First-principles data

compound, space group, case, functional, remark, result, expt.
Rh-Au-Zn compound Rh3AuZn2, "P4/mmm, tetragonal", -, DFT-r2SCAN, -, D(E) averaged from about 0.4 eV below to about 0.4 eV above E_F 1.027 states/eV per atom; highest zone-center phonon frequency of the computed cell 253.5 cm-1, -
In2Al4N3P3, P3m1, -, DFT (LDA), doubtful: it includes the strain energy of another functional's geometry, formation energy -0.5 eV atom⁻¹, -
La-Y-Sc compound LaY5Sc2, "Pbam, orthorhombic", -, DFT-r2SCAN, -, electron population outside the atomic regions per formula unit 0.26, -
manganese fluoride (MnF4), "Pnma, orthorhombic", -, r2SCAN+U+rVV10, -, EFG tensor eigenvalue V_zz for Mn 7.79 ×10²¹ V/m²; asymmetry parameter of the electric field gradient at Mn 0.28; magnitude of the Mn quadrupole coupling constant 62.2 MHz; frequency of the uppermost Mn NQR line 18.4 MHz, -
zirconium tantalum oxide glass (Ta/(Zr+Ta) = 0.33), -, -, r2SCAN+rVV10, a learned potential made the glass, "c_v (harmonic, 100 K) 0.152 J/(g K); c_v (harmonic, 150 K) 0.235 J/(g K); c_v (harmonic, 200 K) 0.299 J/(g K); c_v (harmonic, 250 K) 0.346 J/(g K); c_v (harmonic, 300 K) 0.381 J/(g K); c_v (harmonic, 400 K) 0.426 J/(g K)", -
Ce-Pt compound CePt5, "P6/mmm, hexagonal", -, DFT-r2SCAN, -, "5d orbital population per Ce atom (occupied states) 2.0; cerium 5d band centre (filled states only, Fermi level at zero) -3.42 eV; 4f orbital population per Ce atom (occupied states) 1.2; cerium 4f band centre (filled states only, Fermi level at zero) -0.45 eV; 5d orbital population per Pt atom (occupied states) 8.9; platinum 5d band centre (filled states only, Fermi level at zero) -3.43 eV", -
HgICl2, "P-1, triclinic", -, r2SCAN+rVV10 shifted to the HSE06 gap, -, threshold energy for direct absorption of 10 per micrometer 0.70 eV, -
kawazulite (Bi2Te2Se), -, uniaxially strained by +1.5% along [11-20], PBE0, -, theoretical bandgap 1.1 eV, "unstrained Bi2Te2Se (kawazulite, rhombohedral tetradymite-type, R-3m): band gap = 0.28 eV (295 K, infrared transmission)"
rubidium zinc chromium sulfide (Rb2ZnCrS4), "Fddd, orthorhombic", -, r2SCAN+rVV10, -, formation energy -1.1 eV atom⁻¹, -
Sc-Co-Pd compound Sc4CoPd3, "P4/mmm, tetragonal", -, DFT-r2SCAN, -, formation energy -0.8 eV atom⁻¹, -
titanium tungsten antimonide (Ti5WSb2), "P-4m2, tetragonal", -, DFT-PBEsol, doubtful, room-temperature resistivity 131 uOhm cm, -
strontium iron oxide (SrFe2O4), "P21/c, monoclinic", (101) face, DFT-r2SCAN, -, surface energy γ 1.0 J m-2, -
BaSrCo2Ga2Sn4, "Amm2, orthorhombic", -, r2SCAN+rVV10, -, atomic volume 23 Å^3/atom, -
full-Heusler Co2ZrGa, -, -, DFT-r2SCAN, -, R at λ = 450 nm 51 %; R at λ = 550 nm 45 %; R at λ = 633 nm 45 %; R at λ = 650 nm 46 %, -
ordered AgI0.75Br0.25, "I-42m, tetragonal", -, r2SCAN+D3(BJ), -, atomic volume 33 Å^3/atom, -
copper manganese sulfide (CuMnS2), "R3m, rhombohedral", -, r2SCAN + SOC, -, orbital magnetic moment of copper with spins along the b axis 0.003 μB, -
KAuPTe3, "C2/m, monoclinic", -, r2SCAN+rVV10, -, EFG tensor eigenvalue V_zz for K -0.90 ×10²¹ V/m²; asymmetry parameter of the electric field gradient at K 0.43; magnitude of the K quadrupole coupling constant 1.31 MHz; frequency of the uppermost K NQR line 0.673 MHz; EFG tensor eigenvalue V_zz for P -2.26 ×10²¹ V/m²; asymmetry parameter of the electric field gradient at P 0.56, -
rhombohedral GeTe(11-20) on Cu2SiS3(010), -, -, r2SCAN+rVV10 with HSE06 band edges, -, conduction band offset ΔE_c (positive if lower in Cu2SiS3) -1.26 eV, -
InGaZnO4 glass, -, "Ni atom occupying a Zn site (Ni_Zn), mean across sites", DFT-HSE06, this method missed its lab check; a learned potential made the glass; only 3 of 6 sites gave a value, "vertical charge transition level above the VBM, charge +2 to +1 1.36 eV; vertical trap depth below the conduction band edge for q = +2 → +1 1.34 eV", -
KCu2H3Se2O10, "C2/m, monoclinic", -, r2SCAN+U, -, spin splitting between the valence band edges 0.16 eV; opposite-spin conduction band edge above the CBM 1.49 eV, -
SrTeO4, "P2/c, monoclinic", -, DFT-r2SCAN, -, average partial charge on strontium by Bader partitioning 1.68 e; average partial charge on tellurium by Bader partitioning 3.37 e; average partial charge on oxygen by Bader partitioning -1.26 e, -
PtCoO2(01-12) on a Nb3S4(10-10) substrate, -, -, r2SCAN+rVV10, -, work per unit area to separate the interface into two free surfaces 1.58 J m-2; shortest interatomic distance across the interface 2.07 Å; contact potential difference 1.62 eV, -
Ga3AlPBi3, Amm2, -, DFT-r2SCAN, -, atomic volume 29 Å^3/atom, -
iridium bismuth telluride (IrBiTe), "Pmn21, orthorhombic", -, vdW-DF2, -, atomic volume 28 Å^3/atom, -